Simulation summary

NdOBr (P4/nmm) by GW (G0W0@r²SCAN) (remark: 4f levels left out) => calculated energy band gap 6.74 eV
CsKSe (F-43m) by PBEsol+SOC => calculated energy band gap 1.70 eV
Na4GaCr3O8 (R-3m) by hybrid DFT (HSE06) => calculated energy band gap 4.94 eV
C10H10O6 (P-1) by hybrid DFT (HSE06) => calculated energy band gap 4.45 eV
Cu2TiTe3 (P2_1/m) by r²SCAN+D3(BJ) => calculated energy band gap 0.00 eV
SrCaPb2O6 (R3) by hybrid DFT (HSE06) => calculated energy band gap 2.87 eV
CuAl2O4 (Cm) by hybrid DFT (HSE06) => calculated energy band gap 0.55 eV
Cs2CmNb2O7 (Cmcm) by hybrid DFT (HSE06) => calculated energy band gap 0.46 eV
CdY2Ag (P4/mmm), +2.4% equibiaxial strain in (001), other strain components zero by HISS => calculated energy band gap 0.00 eV
ordered Mg0.5Hg0.25Zn0.25Se (I-42m) by r²SCAN+rVV10 => calculated energy band gap 1.62 eV
ordered Cd0.2Hg0.4Zn0.4Se (I-4m2), using the MgHg2Zn2Se5 cell parameters by HSE03 => calculated energy band gap 0.84 eV
ordered In0.75Ga0.25P0.75As0.25 (Pm), under biaxial strain of -0.75% in the (001) plane by r²SCAN50 => calculated energy band gap 3.48 eV
KSnFI2 (P21/m), -3% biaxial strain in the (001) plane by HSE06+D3(BJ) => calculated energy band gap 3.28 eV
ZnIn2HfO6 (R3) by HISS => calculated energy band gap 4.76 eV
Ca5As4P4 (C2/m), (010) slab, 12.1 Å thick by HISS => calculated energy band gap 2.25 eV
LiBeBO3 (P-1) by DFT (r2SCAN) => calculated energy band gap 6.98 eV
RaAl(BO3)F2 (P-62c) by hybrid DFT (HSE06) => calculated energy band gap 7.74 eV
Ga2SeTe2 (Cc), -1.5% equibiaxial strain in (010), other strain components zero by hybrid DFT (HSE06) => calculated energy band gap 1.90 eV [expt.: unstrained Ga2SeTe2 (defect zincblende, vacancies without long-range order, F-43m): band gap 1.27 eV (optical transmission and reflectance)]
ScAlCO (P6_3mc) by evGW0@r²SCAN => calculated energy band gap 2.71 eV
CeO(SeO4) (C2/c) by hybrid DFT (HSE06) => calculated energy band gap 3.77 eV
NaCl-type RbI by GW (G0W0@r²SCAN) => calculated energy band gap 6.51 eV [expt.: band gap 6.1 eV (rocksalt)]
C10H8Br2CdN2 (C2/c) by hybrid DFT (HSE06) => calculated energy band gap 3.56 eV
HfTi2O6 (C2/m) by hybrid DFT (HSE06) => calculated energy band gap 4.05 eV
alpha-Mg2C3, (001) slab, 7.4 Å thick by DFT-PBEsol => calculated energy band gap 1.17 eV